Q: What does r2SCAN+rVV10 give for Cs2AgI5 in Fmmm?
A: The cell volume per atom is 45.7 Å³ per atom.

Q: What does r2SCAN+rVV10 give for NaSrGe2O6 in Fm-3m?
A: The cell volume per atom is 10.6 Å³ per atom.

Task: estimate the HSE result for Fe2Pd3Zn in P4/mmm.
Answer: cell volume per atom 14.5 Å³ per atom

Q: What does PET-OMAD-S (machine-learned potential) give for B1 indium mononitride?
A: The cell volume per atom is 12.6 Å³ per atom.
In experiments on InN (P63mc), the volume is 15.39 Å³/atom (diffraction).

Q: What does r²SCAN give for strontium aluminum tantalate in I4/m?
A: The cell volume per atom is 11.8 Å³ per atom.

Task: estimate the HSE result for double perovskite NaBa2O6I.
Answer: cell volume per atom 14.5 Å³ per atom

Q: What does r2SCAN+D3(BJ) give for C6H8N8O8 in C2/m (at 4.5 GPa)?
A: The cell volume per atom is 8.1 Å³ per atom.
Measurements on C6H8N8O8 (C2/m) at ambient pressure find a volume of 9.69 Å³/atom (294 K, diffraction).

Task: estimate the r²SCAN result for Nb2Pd3Se8 in Pbam.
Answer: cell volume per atom 23.4 Å³ per atom

Task: estimate the r²SCAN result for scandium monosilicate in P-1.
Answer: cell volume per atom 11.6 Å³ per atom

Task: estimate the PBEsol, at 300 K with vibrations, on the crystal relaxed again in that result for fluorite-type barium difluoride.
Answer: cell volume per atom 19.7 Å³ per atom
In the lab, it shows a volume of 19.86 Å³/atom (diffraction).

Q: What does MACE-MPA-0 (machine-learned potential) give for Co2NiPd2Al5 in P-1?
A: The cell volume per atom is 12.8 Å³ per atom.

Task: estimate the r²SCAN result for NbFe2Au7 in P4/mmm.
Answer: cell volume per atom 16.7 Å³ per atom

Task: estimate the r2SCAN+rVV10 result for orthorhombic europous iodide in Pbca.
Answer: cell volume per atom 39.6 Å³ per atom
When EuI2 (Pnma) is measured, the volume is 41.82 Å³/atom (293 K, diffraction).

Q: What does r²SCAN give for CaB2C6 in Cmmm?
A: The cell volume per atom is 11.5 Å³ per atom.

Task: estimate the HSE result for BaMn2Bi2 in P2_1/m (remark: not the ground state; doubtful: it relaxed to a cell whose proportions differ from the given one's by over 8%).
Answer: cell volume per atom 31.9 Å³ per atom

Task: estimate the r²SCAN result for LiMgPdSn-type TiVCrAl.
Answer: cell volume per atom 15.1 Å³ per atom

Task: estimate the GGA-PBEsol result for MgY2Ni4Si3 in P-4m2.
Answer: cell volume per atom 15.1 Å³ per atom

Q: What does HSE give for Rb2GeS3 in C2/m?
A: The cell volume per atom is 31.8 Å³ per atom.
Measurements on it find a volume of 30.40 Å³/atom (296 K, diffraction).

Q: What does r2SCAN+rVV10 give for Rb2HgBr in Cmcm?
A: The cell volume per atom is 41.9 Å³ per atom.

Task: estimate the r²SCAN result for Rb2W2O3(O2)4·3H2O in P-1.
Answer: cell volume per atom 12.3 Å³ per atom

Task: estimate the MACE-MPA-0+D3(BJ) (machine-learned potential) result for YPSe4 in P-1 (at 0.5 GPa).
Answer: cell volume per atom 25.1 Å³ per atom

Q: What does r2SCAN+rVV10 give for BiAsTeSe2 in R3m?
A: The cell volume per atom is 27.8 Å³ per atom.

Q: What does HSE give for Ta4Au in Fmmm (-3% (010) biaxial strain)?
A: The cell volume per atom is 17.4 Å³ per atom.

Q: What does PET-MAD-S 1.6 (machine-learned potential) give for TaTi in P-3m1 (2:2 superlattice)?
A: The cell volume per atom is 18.0 Å³ per atom.